r2SCAN with independent particles and HSE06's gap run on lead zinc oxide Pb3ZnO4 (P213, no. 198) finished: Abbe number (νd) = 9.8, spread in the absorption edge across light polarizations = 0.00 eV, IPA optical dielectric constant = 4.56, maximum theoretical power conversion efficiency (PCE) of a solar absorber layer 500 nm thick = 4.0 %, abs. coeff. (589 nm) = 0.00 per μm
r2SCAN with spin–orbit coupling run on bismuth indium selenide Bi3InSe6 (R3m, no. 160) (remark: The undoped crystal's own electrons and holes change the coefficient by 10 μV/K or more up to 10¹⁸ per cm³ at 300 K, up to 10¹⁹ at 600 K and up to 10²⁰ at 900 K, and the second set's often at heavier doping and lower temperature too. Those values, of which some even have their sign reversed, hang on the gap, and on giving electrons and holes the same relaxation time. r2SCAN usually makes a gap too narrow. HSE06 gives these bands a gap of 0.29 eV) finished: Seebeck tensor component Saa at room temperature without doping = -188 μV K⁻¹, Seebeck tensor component Saa at 600 K without doping = -150 μV K⁻¹, Seebeck tensor component Saa at 900 K without doping = -128 μV K⁻¹
EAM (force field) run on Co4NiCu5 (Cm), +2.4% biaxial strain in the (100) plane, other dimensions held finished: total energy per atom referenced to zero strain = 12.25 meV atom⁻¹, ⟨σ∥⟩ (tension positive) = 6.698 GPa
r2SCAN+U run on Tl2HgUBr8 (P2/m) finished: uranium site moment = 1.95 Bohr magnetons
GW (G0W0 from r2SCAN) run on thallium aluminum selenide TlAlSe2 (I4/mcm, no. 140) finished: computed direct band gap = 1.60 eV, quasiparticle renormalization factor Z at the VBM = 0.78, QP weight at the CBM = 0.81, computed band gap in the presence of spin-orbit coupling = 1.35 eV, computed minimum vertical band gap in the presence of SOC = 1.39 eV
PET-OMat-S (machine-learned potential) run on intermetallic In2Au2Sn3 (I4/mmm, no. 139) (remark: without LO-TO splitting) finished: highest-frequency Γ mode without LO–TO splitting = 99 1/cm
DFT-r2SCAN run on Ba2LaIn3 (Cmmm) finished: shortest In–In bond length = 3.36 Å, nearest-neighbour La–In distance = 3.41 Å, nearest-neighbour Ba–In distance = 3.56 Å
r2SCAN+rVV10 run on I41/amd SrCu2O2 (100) with a Fm-3m aluminum (111) overlayer (remark: this method failed a lab check: work of separation) finished: interfacial work of separation = 1.76 J/m²
DFT-r2SCAN run on palladium gallium germanide PdGa6Ge2 (P-62m, no. 189) finished: Drude plasma energy ħΩ_p = 6.09 eV, vF,rms = 8.35 ×10⁵ m/s, bulk resistivity × electron mean free path = 11.9 ×10⁻¹⁶ Ω m², smallest intraband plasma frequency = 5.68 eV, max. plasma freq. = 6.83 eV, ρλ product along the best axis = 10.4 ×10⁻¹⁶ Ω m²
DFT-PBEsol run on intermetallic RuZn2 (P4/mmm, no. 123) (remark: doubtful) finished: density of states within about 0.2 eV of the Fermi energy = 0.648 states/eV per atom, mean Fermi speed = 3.607 10⁵ m/s
r2SCAN shifted to the HSE06 gap run on sodium magnesium ruthenium oxide Na3MgRu2O6 (P-1, no. 2) finished: real part of the refractive index at 589 nm with the electric field 31° off the b axis = 1.99, refractive index (589 nm, 26° from c) = 2.00, real part of the refractive index at 589 nm with the electric field 61° off the b axis = 2.43
DFT-r2SCAN run on intermetallic Ti3Co (Cmcm, no. 63) finished: formation energy per atom = -0.14 eV atom⁻¹
DFT-r2SCAN run on SmRe4Si2 (P42/mnm) finished: Fermi-level density of states = 0.51 per eV per atom
DFT-r2SCAN run on CsCoC4O4 (I-4) finished: occupation n_5p per Cs atom = 6.0, occupied Cs 5p band center relative to the valence band maximum = -7.74 eV, occupation n_3d per Co atom = 7.8, occupied Co 3d band center relative to the valence band maximum = -1.71 eV, occupation n_2p per C atom = 2.3, occupied C 2p band center relative to the valence band maximum = -5.34 eV
DFT-r2SCAN run on intermetallic Au3GaBi2 (Imm2, no. 44) finished: computed VBM–CBM gap = 0.00 eV
MACE-MPA-0 (machine-learned potential) run on potassium lithium lead oxide K2Li2PbO4 (C2/m, no. 12), neutral K monovacancy, 27-site supercell, all Δμ = 0 relative to the elemental phases finished: formation energy = 2.18 eV
DFT-HSE06 run on La2NF (R-3m, no. 166) finished: computed VBM–CBM gap = 0.00 eV
DFT-r2SCAN run on barium magnesium gallium germanide Ba2MgGa4Ge3 (P-4m2, no. 115) finished: interband imaginary permittivity ε″ at 3 eV = 16, interband imaginary permittivity ε″ at 5 eV = 6.0
DFT-r2SCAN run on intermetallic ZrTiCo4 (F-43m, no. 216) finished: log-log slope of magnetic moment versus volume = 1.76, hydrostatic bulk modulus = 172 GPa
DFT-HSE06 run on francium hydride (FrH) (Pm-3m, no. 221) finished: computed direct band gap = 3.26 eV, computed band gap in the presence of spin-orbit coupling = 3.22 eV, computed minimum vertical band gap in the presence of SOC = 3.22 eV
DFT-r2SCAN run on CaScIrPt (Amm2) (remark: doubtful: it relaxed to a cell whose proportions differ from the given one's by over 8%) finished: computed VBM–CBM gap = 0.00 eV
r2SCAN+rVV10 run on F-43m cadmium sulfide (110) with a Pnma lanthanum yttrium oxide (100) overlayer finished: interfacial work of separation = 1.16 J/m², minimum distance across the interface d_min = 2.17 Å, interface dipole potential step ΔV = -0.74 eV
DFT-r2SCAN run on rhodium niobium oxide RhNbO4 (P21212, no. 18) finished: calculated density = 6.54 g/cm^3, signed distance to the hull of all other phases (positive above) = 42 meV atom⁻¹, cohesive energy = 5.89 eV atom⁻¹
DFT-r2SCAN run on intermetallic Y6PdZn (I4/mmm, no. 139) finished: occupation n_4d per Y atom = 2.1, DOS-weighted average of E − EF over occupied Y 4d states = -1.24 eV, occupation n_4d per Pd atom = 9.3, DOS-weighted average of E − EF over occupied Pd 4d states = -3.35 eV, occupation n_3d per Zn atom = 9.9, DOS-weighted average of E − EF over occupied Zn 3d states = -7.31 eV
DFT-r2SCAN run on terbium metaborate (TbB3O6) (Pbcn, no. 60) finished: average volume per atom = 9.8 Å^3/atom; vs experiment: TbB3O6 (C2/c): volume 9.72 Å³/atom (293 K, diffraction)
HSE06 with spin–orbit coupling run on BiNb3O9 (P21/m), electrons finished: Seebeck coefficient S at room temperature and doping concentration 1e+18 cm⁻³ = -591 μV K⁻¹, Seebeck coefficient S at room temperature and doping concentration 1e+19 cm⁻³ = -395 μV K⁻¹, Seebeck coefficient S at room temperature and doping concentration 1e+20 cm⁻³ = -214 μV K⁻¹, Seebeck coefficient S at room temperature and doping concentration 1e+21 cm⁻³ = -81 μV K⁻¹
HISS run on tantalum selenide TaSe5 (Cmcm, no. 63), pressurized to 1.5 GPa finished: computed VBM–CBM gap = 0.00 eV
DFT-r2SCAN run on FeB-type TiSi (Pnma), (001) surface, ending in Ti over Si finished: isotropic surface stress f (tensile positive) = 1.2 N/m
DFT-PBEsol run on magnesium scandium aluminum telluride MgScAlTe4 (I-4, no. 82) finished: electron effective mass m* = 0.50 m0
DFT-r2SCAN run on CdAg2SiSe2Te2 (C2, no. 5) finished: average volume per atom = 28.5 Å^3/atom
DFT-r2SCAN run on strontium palladium aluminum silicide Sr2PdAl4Si3 (P-4m2, no. 115) finished: N_4d(EF) of Sr in states/(eV·Sr atom) = 0.27, N_4d(EF) of Pd in states/(eV·Pd atom) = 0.11, N_3p(EF) of Al in states/(eV·Al atom) = 0.17, N_3p(EF) of Si in states/(eV·Si atom) = 0.086
vdW-DF-C09 run on strontium silver selenide SrAg2Se2 (P-3m1, no. 164) finished: wavenumber of the lowest-lying optical phonon at the Brillouin zone centre (negative if imaginary) = 61.01 1/cm